Simulation summary

PBEsol+DMFT at 1200 K, paramagnetic gives Sr$_4$FeO$_5$ [Pmmm] (double counting: following, kelvin: 1200) a PM-state E$_{gap}$ (DMFT) of 1.3 eV, a maximum persistent local moment μ$_{loc}$ (one Cartesian component, paramagnetic DMFT) of 3.8 μB and a largest single-axis instantaneous local moment from dynamical mean-field theory of 3.83 μB.
PBEsol+DMFT at 600 K, paramagnetic predicts that Fe(OH)$_3$·H$_2$O [Pc] (double counting: following, kelvin: 600) has a PM-state E$_{gap}$ (DMFT) of 4.5 eV, a maximum persistent local moment μ$_{loc}$ (one Cartesian component, paramagnetic DMFT) of 4.7 μB and a largest single-axis instantaneous local moment from dynamical mean-field theory of 4.76 μB.
PBEsol+DMFT at 600 K, paramagnetic gives LiLa2RhO6 [P21/c] (double counting: following, kelvin: 600) a PM-state E$_{gap}$ (DMFT) of 0.0 eV, a maximum persistent local moment μ$_{loc}$ (one Cartesian component, paramagnetic DMFT) of 1.3 μB and a largest single-axis instantaneous local moment from dynamical mean-field theory of 1.82 μB.
PBEsol+DMFT at 600 K with a fixed double counting, paramagnetic predicts that HfCo$_3$B [P4/mbm] (double counting: fixed, kelvin: 600) has a PM-state E$_{gap}$ (DMFT) of 0.0 eV, a maximum persistent local moment μ$_{loc}$ (one Cartesian component, paramagnetic DMFT) of 1.7 μB and a largest single-axis instantaneous local moment from dynamical mean-field theory of 1.92 μB.
PBEsol+DMFT at 600 K, paramagnetic predicts that zinc-blende MnO (double counting: following, kelvin: 600) has a PM-state E$_{gap}$ (DMFT) of 2.1 eV, a maximum persistent local moment μ$_{loc}$ (one Cartesian component, paramagnetic DMFT) of 4.8 μB and a largest single-axis instantaneous local moment from dynamical mean-field theory of 4.81 μB. Measurements on MnO (Fm-3m) find a band gap of 4.1 eV (powder, O K-edge x-ray emission and absorption).
PBEsol+DMFT at 600 K, paramagnetic gives RbCuF4 [I4/mcm] (double counting: following, kelvin: 600) a PM-state E$_{gap}$ (DMFT) of 4.0 eV, a maximum persistent local moment μ$_{loc}$ (one Cartesian component, paramagnetic DMFT) of 1.8 μB and a largest single-axis instantaneous local moment from dynamical mean-field theory of 1.83 μB.
PBEsol+DMFT at 600 K, paramagnetic gives BaRhO$_3$ [Pm$\bar{3}$m] (double counting: following, kelvin: 600) a PM-state E$_{gap}$ (DMFT) of 0.0 eV, a DMFT quasiparticle mass enhancement m*/m$_b$ of 1.5, a coefficient of the T-linear electronic heat capacity per formula unit in DMFT of 14.6 mJ/(mol K²), a maximum persistent local moment μ$_{loc}$ (one Cartesian component, paramagnetic DMFT) of 0.4 μB and a largest single-axis instantaneous local moment from dynamical mean-field theory of 1.36 μB.
PBEsol+DMFT at 600 K with a fixed double counting, paramagnetic gives CoPd$_2$Se$_2$ [Ibam] a PM-state E$_{gap}$ (DMFT) of 0.0 eV, a DMFT quasiparticle mass enhancement m*/m$_b$ of 1.3, a coefficient of the T-linear electronic heat capacity per formula unit in DMFT of 10.9 mJ/(mol K²), a largest single-axis instantaneous local moment from dynamical mean-field theory of 1.49 μB and a maximum persistent local moment μ$_{loc}$ (one Cartesian component, paramagnetic DMFT) of 0.3 μB.
PBEsol+DMFT at 600 K with a fixed double counting, paramagnetic predicts that YMn3B2 [P6/mmm] (double counting: fixed, kelvin: 600) has a PM-state E$_{gap}$ (DMFT) of 0.0 eV, a maximum persistent local moment μ$_{loc}$ (one Cartesian component, paramagnetic DMFT) of 1.9 μB and a largest single-axis instantaneous local moment from dynamical mean-field theory of 2.54 μB.
PBEsol+DMFT at 600 K with no U on the anions, paramagnetic gives SrMnO$_3$ [Pm$\bar{3}$m] (double counting: following, kelvin: 600) a PM-state E$_{gap}$ (DMFT) of 0.6 eV, a maximum persistent local moment μ$_{loc}$ (one Cartesian component, paramagnetic DMFT) of 2.7 μB and a largest single-axis instantaneous local moment from dynamical mean-field theory of 2.95 μB. Experiment gives SrMnO3 (4H hexagonal perovskite, P63/mmc) a band gap of 2.5 eV (film, UV-Vis transmission).
PBEsol+DMFT at 600 K with a fixed double counting, paramagnetic gives CoPt$_2$Se$_4$ [Fd$\bar{3}$m] (double counting: fixed, kelvin: 600) a PM-state E$_{gap}$ (DMFT) of 0.0 eV, a DMFT quasiparticle mass enhancement m*/m$_b$ of 1.8, a coefficient of the T-linear electronic heat capacity per formula unit in DMFT of 18.0 mJ/(mol K²), a maximum persistent local moment μ$_{loc}$ (one Cartesian component, paramagnetic DMFT) of 0.8 μB and a largest single-axis instantaneous local moment from dynamical mean-field theory of 1.63 μB.